Computed values

| Compound | Symmetry | Case | Method | Calculated bandgap [eV] | observed |
|---|---|---|---|---|---|
| (OF2)(SF6) | P-1 | - | HSE | 6.36 | - |
| Hg(NH2)Br | Pmma | - | rev-vdW-DF2 | 2.00 | - |
| Au2CO3 | P21/m | - | GW (G₀W₀@HSE06) | 2.02 | - |
| Sr3MnTa2O9 | P-3m1 | - | HSE | 2.93 | - |
| Mg6SeTe5 | R3 | +3% (10-10) biaxial strain, out-of-plane dimension fixed | HSE | 2.82 | - |
| Zn5S2Se3 | Imm2 | uniaxially strained by -2.4% along [010] | HSE | 2.69 | ZnS0.4Se0.6 (alloy, F-43m): band gap = 2.83 eV (film, optical transmittance) |
| Nb2MoO6 | C2/m | - | r2SCAN+U | 0.16 | - |
| V4OF11 | P1 | - | HSE | 2.76 | - |